Computed values

Within PBEsol, Sc2Zr2Se3S3 (Pm) is found to have a B0 of 46 GPa. tetragonal NbNi2Ru (P4/mmm) was studied in r2SCAN, where its occupation n_4d per Nb atom equals 4.2, its DOS-weighted average of E − EF over occupied Nb 4d states equals -3.33 eV, its occupation n_3d per Ni atom equals 8.8, its DOS-weighted average of E − EF over occupied Ni 3d states equals -2.18 eV, its occupation n_4d per Ru atom equals 7.4 and its DOS-weighted average of E − EF over occupied Ru 4d states equals -2.83 eV. Within r2SCAN, tetragonal LiMnN (P4/nmm) is found to have a computed bandgap of 1.0 eV. La2BiInO7 (P4122) was studied in r2SCAN, where its net magnetization equals 0.0 Bohr magnetons per atom. Within r2SCAN + spin-orbit coupling, orthorhombic BaSrMgBi2 (Cmc21) (remark: The undoped crystal's own electrons and holes change the coefficient by 10 μV/K or more up to 10¹⁹ per cm³ at 600 K and up to 10¹⁹ at 900 K, and the second set's often at heavier doping and lower temperature too. Those values, of which some even have their sign reversed, hang on the gap, and on giving electrons and holes the same relaxation time. r2SCAN usually makes a gap too narrow. HSE06 gives these bands a gap of 0.32 eV) is found to have a thermoelectric power of the undoped crystal parallel to the c axis at 300 K of 386 μV/K, a thermoelectric power of the undoped crystal parallel to the c axis at 600 K of 198 μV/K and a thermoelectric power of the undoped crystal parallel to the c axis at 900 K of 134 μV/K. monoclinic calcium nitride (C2/m) was studied in HSE06, where its computed smallest direct gap equals 2.48 eV and its computed band gap with SOC equals 2.42 eV. In the lab, Ca3N2 (α, anti-bixbyite, Ia-3) shows a band gap of 1.55 eV. GeSi7 (P-43m) was studied in r2SCAN, where its EFG tensor eigenvalue Vzz for Ge equals 0.00 ×10²¹ V/m². orthorhombic VCuSi (Pnma) was studied in r2SCAN, where its net magnetization equals 0.0 Bohr magnetons per atom. BaMn(PO4)2 (P-3) (at 600 K) was studied in r2SCAN+U, where its median velocity of phonons carrying heat along the worst-conducting direction equals 2.4 km/s and its κ-weighted median phonon lifetime for transport along the least conductive direction equals 4.5 ps. orthorhombic Sc2Zn3In3 (Pmmm) was studied in r2SCAN, where its G equals 47.9 GPa, its Young's modulus (Y) equals 119 GPa, its Poisson's ratio equals 0.24, its mass per unit volume equals 6.78 g cm⁻³, its hydrostatic bulk modulus equals 77.1 GPa and its universal elastic anisotropy index equals 0.12. orthorhombic NaP5 (Pnma) was studied in phonons at Γ and the response to a field (r2SCAN), where its effective phonon energy for polar optical scattering equals 10 meV. cubic HfZrFeRh (F-43m) was studied in r2SCAN, where its ΔEf equals -0.5 eV atom⁻¹. tetragonal Ti5Fe4Ga (P4/mmm) was studied in r2SCAN, where its orbital-resolved DOS at EF for Ti 3d (eV⁻¹ per Ti atom) equals 0.43, its orbital-resolved DOS at EF for Fe 3d (eV⁻¹ per Fe atom) equals 0.59, its orbital-resolved DOS at EF for Ga 4s (eV⁻¹ per Ga atom) equals 0.017 and its orbital-resolved DOS at EF for Ga 4p (eV⁻¹ per Ga atom) equals 0.15. tetragonal Mg2Ir5GaSi2 (P4/mbm) was studied in r2SCAN, where its average net Bader charge per Mg atom equals 1.67 e, its average net Bader charge per Ir atom equals -1.41 e, its average net Bader charge per Ga atom equals 0.68 e and its average net Bader charge per Si atom equals 1.52 e. Within r2SCAN, Heusler FeCo2Ge (Fm-3m) (-3% biaxial strain in the (110) plane) is found to have a net magnetization of 1.5 Bohr magnetons per atom. Experiment gives unstrained FeCo2Ge (Fm-3m) a saturation moment per atom of 1.498 μB (polycrystal, saturation magnetization). rhombohedral ReVS4 (R3m) was studied in PBEsol+DMFT, where its largest local d moment surviving at long times in the paramagnet equals 0.378 Bohr magnetons, its max. instantaneous d moment equals 1.827 Bohr magnetons and its quasiparticle mass renormalization equals 1.119. An O interstitial in cristobalite-type boron phosphate was studied in HSE06, where its (+/0) CTL above the VBM equals 1.53 eV, its donor ionization energy (+/0) equals 7.98 eV, its acceptor ionization energy (0/-) equals 4.97 eV, its (0/-) CTL below the CBM equals 4.55 eV, its (-/2-) CTL above the VBM equals 6.11 eV and its (-/2-) CTL below the CBM equals 3.40 eV. Within r2SCAN, a dilute solid solution of copper in monoclinic Zr2TiC3 (C2/m) is found to have a copper heat of solution of 1.78 eV, a dissolution energy of copper at saturation of 1.78 eV, a ΔV per Cu atom of 9.9 Å³ and a solution enthalpy difference (at saturation minus from the element) of 0.00 eV. Within r2SCAN+rVV10, a neutral Al vacancy in tetragonal MoCo2Al (P4/mmm) (32-atom simulation cell) is found to have a D(E) averaged from about 0.4 eV below to about 0.4 eV above EF of 0.569 states/eV per atom. hexagonal Mn4GeSiC2 (P-6m2) was studied in r2SCAN, where its occupation n_3d per Mn atom equals 5.7, its DOS-weighted average of E − EF over occupied Mn 3d states equals -2.97 eV, its occupation n_4s per Ge atom equals 1.5, its DOS-weighted average of E − EF over occupied Ge 4s states equals -9.46 eV, its occupation n_4p per Ge atom equals 2.9 and its DOS-weighted average of E − EF over occupied Ge 4p states equals -4.46 eV. Within PBEsol, tetragonal SbAsO4 (I41/a) (remark: doubtful: two programs disagree under PBEsol) is found to have an elastic stiffness constant C44 of -30.74 GPa. monoclinic Li2MgVO4 (P2/m) was studied in r2SCAN+U, where its hole effective mass along the b axis equals 1.6 m_e and its hole effective mass mh* at 5° to the [101] axis equals 46 m_e. triclinic Na2HfSi2O7 (P-1) was studied in the RPA on the volume (on PBEsol's orbitals), where its volume in the random-phase approximation equals 12.39 Å3/atom. As measured, it has a volume of 12.39 Å³/atom (293 K, diffraction). Within r2SCAN, the (10-12) surface of CaZn2As2 (P-3m1) (ending in As over Zn) is found to have a γ_surf of 0.7 J/m2. Sc0.5Si0.5O1.07N0.46 on top of GaN was studied in dielectric-dependent PBE0 (remark: a learned potential made the glass), where its computed insulator band gap equals 5.624 eV. orthorhombic GeTiO4 (Cmmm) was studied in r2SCAN, where its volume equals 10 Å3/atom. 15R-silicon carbide (R3m) was studied in r2SCAN, where its specific heat c at T = 300 K equals 0.671 J g⁻¹ K⁻¹. Within r2SCAN+rVV10, rhombohedral Cs2Na2ZnAs2 (R-3m) is found to have an occupation n_4p per As atom of 4.7 and a centre of gravity of the occupied As 4p states with respect to the top of the valence band of -0.95 eV. Within r2SCAN+rVV10, monoclinic Ba4AgAsI2 (P2/m) is found to have a nearest-neighbour Ba–Ag distance of 3.20 Å, a nearest-neighbour Ba–As distance of 3.22 Å and a nearest-neighbour Ba–I distance of 3.57 Å. Within r2SCAN + spin-orbit coupling, p-type carriers in tetragonal Ca3ZnON2 (P4/mmm) (remark: The undoped crystal's own electrons and holes change the coefficient by 10 μV/K or more up to 10¹⁹ per cm³ at 900 K, and the second set's often at heavier doping and lower temperature too. Those values hang on the gap, and on giving electrons and holes the same relaxation time. r2SCAN usually makes a gap too narrow. HSE06 gives these bands a gap of 1.47 eV) is found to have a 300 K Seebeck coefficient when doped to 1e+18 carriers per cubic centimeter of 556 μV/K, a 300 K Seebeck coefficient when doped to 1e+19 carriers per cubic centimeter of 361 μV/K, a 300 K Seebeck coefficient when doped to 1e+20 carriers per cubic centimeter of 183 μV/K and a 300 K Seebeck coefficient when doped to 1e+21 carriers per cubic centimeter of 48 μV/K. Al2O3 with a CrY overlayer was studied in r2SCAN (remark: a learned potential made the glass), where its vacuum WF of the gate electrode with the dielectric removed equals 2.97 eV and its work of separation with slabs frozen at the interface geometry equals 2.83 J/m2. cubic Ca3AlO (Pm-3m) (uniaxial strain ε = -0.5% along [110]) was studied in HSE06 (remark: doubtful: the k-mesh, or the interpolation on it, may be too coarse; without LO-TO splitting), where its top zone-centre optical mode equals 285 cm⁻¹.